First-principles data

CrO3Sc [Pnma, No. 62] / r²SCAN+U / net magnetic moment 0.00 μB/atom
cubic CdF2, biaxial ε∥ = +2.4%, (001) plane / GW (G₀W₀@PBE) / calculated band gap 5.16 eV; vs expt.: unstrained CdF2 (Fm-3m): band gap = 7.8 eV (an indirect gap, at an unstated temperature)
GeICl [Pmmn] / rev-vdW-DF2 / density 4.18 g/cm³
AgBaIn2Pd [I4mm, No. 107] / GGA-PBEsol (remark: doubtful) / lattice constant c 11.87 Å
ZrNi4Sn [F-43m] / r²SCAN / density 9.11 g/cm³ / cohesive energy 4.95 eV/atom / states at Fermi level 0.826 per eV per atom
F6MnNi [R-3, No. 148] / PBE+U / net magnetic moment 0.62 μB/atom; vs expt.: saturation moment per atom = 0.569 μB (LiSbF6 type, 4.2 K, magnetization vs 1/H)
CsF3Pd [Pm-3m, No. 221] / r²SCAN / density 5.76 g/cm³ / cohesive energy 3.56 eV/atom
AsB2Sb [P-4m2, No. 115], biaxial ε∥ = -0.75%, (001) plane / GGA-PBEsol / volume 15.5 Å³/atom
MgO2Zn [P-6m2, No. 187], +2% uniaxial deformation along [1-100], cell otherwise fixed / PET-OMat-S (machine-learned potential) / lowest optical phonon at the zone centre (negative if imaginary) 191.2 cm⁻¹
Si: silicon with 2 C, 1 N and 1 H added, and 1 Si removed, structure b7dbc2 / PBEsol / energy from the start -3.88 eV
L12 HfIr3, biaxial ε∥ = +1.2%, (001) plane / GGA-PBEsol / lowest optical phonon at the zone centre (negative if imaginary) 128.9 cm⁻¹ / resistivity from phonons at 300 K (in the basal plane) 10.79 μΩ cm / resistivity from phonons at 300 K (along c) 10.21 μΩ cm / electron-phonon coupling constant λ 0.351 / electrons' mean free path at 300 K 9.481 nm
SrRhO3 [Pm-3m], double counting: following, kelvin: 600 / PBEsol+DMFT at 600 K, paramagnetic / paramagnet's gap by DMFT 0.0 eV / mass enhancement by DMFT 1.6 / electronic heat capacity coefficient γ by DMFT, per formula unit 18.3 mJ/(mol K²) / paramagnet's largest lasting local moment along one axis by DMFT 0.5 μB / largest instantaneous local moment along one axis by DMFT 1.37 μB
Li2MgAl [F-43m] / r²SCAN / net magnetic moment 0.00 μB/atom
L10 NiZn [P4/mmm, No. 123], -1% strain applied along the [110] axis / GGA-PBE / volume 12.1 Å³/atom; vs expt.: unstrained NiZn (P4/mmm): volume = 12.19 Å³/atom (diffraction)
Ir / GGA-PBE / volume 14.5 Å³/atom; vs expt.: volume = 14.15 Å³/atom (diffraction)
ferroelectric LiNbO3 [R3c] / r²SCAN+D4 / density 4.68 g/cm³ / energy above competing phases -27 meV/atom; vs expt.: density = 4.7 g/cm³ (single crystal, Li-deficient)
Na(H2S)(SeH) [C2/m] / r²SCAN+rVV10 / mean electron effective mass 0.44 m_e
BaS3 [P-42_1m, No. 113] / GGA-PBEsol / lowest optical phonon at the zone centre (negative if imaginary) 76.76 cm⁻¹ / mean electronic relative permittivity 6.645 / long-wavelength refractive index (mean over directions) 2.578
Ni3Si [Pm-3m], -1.6% uniaxial strain along [110] / DFT-LDA (remark: doubtful) / density of states within about 0.2 eV of the Fermi level 0.435 states/eV per atom
Se2Te2WZr [P3m1, No. 156], Sb_Zr center, 1 of 4 replaced / r²SCAN+rVV10 (remark: doubtful: it includes the strain energy of another functional's geometry) / substitution energy 3.82 eV
ClFeKLaO3 [P4/nmm, No. 129] / r²SCAN+U / calculated band gap 3.12 eV
CsORb [F-43m, No. 216] / r²SCAN+rVV10 / density 4.10 g/cm³ / energy above competing phases 43 meV/atom / cohesive energy 2.60 eV/atom
BiPoTh [P4/nmm, No. 129] / r²SCAN+rVV10 / volume 32.5 Å³/atom
matlockite-type BaFBr [P4/nmm] / GGA-PBEsol / bulk modulus 43 GPa; vs expt.: bulk modulus = 38 GPa
B2CoTa [Pnma, No. 62] / r²SCAN / density 11.54 g/cm³ / cohesive energy 6.90 eV/atom / states at Fermi level 0.31 per eV per atom
SeTeW [P-3m1, No. 164], 2D sheet, 4 layers thick / rev-vdW-DF2 / cleavage energy 0.39 J/m2
Cu2ZnZr [Fm-3m, No. 225] / GGA-PBEsol / volume 14.4 Å³/atom; vs expt.: volume = 14.75 Å³/atom (diffraction)
BaF4Mg [Cmc2_1, No. 36] / HSE / calculated least direct gap 9.44 eV; vs expt.: optical gap = 9.5 eV (absorption onset from transmission and excitation spectra)
IOTm [P4/nmm, No. 129] / HSE (remark: 4f levels left out) / calculated band gap 4.31 eV
rhombohedral ClOY / r²SCAN+rVV10 / calculated band gap 4.74 eV
UVO5 [P2221] / r²SCAN+rVV10 / mean voltage with Li down to 0.05 V 0.88 V / capacity for Li down to 0.05 V 726 mAh/g / change of volume with Li down to 0.05 V 65 %
TiAl3-type Ga3Ta / DFT-LDA / density of states within about 0.2 eV of the Fermi level 0.181 states/eV per atom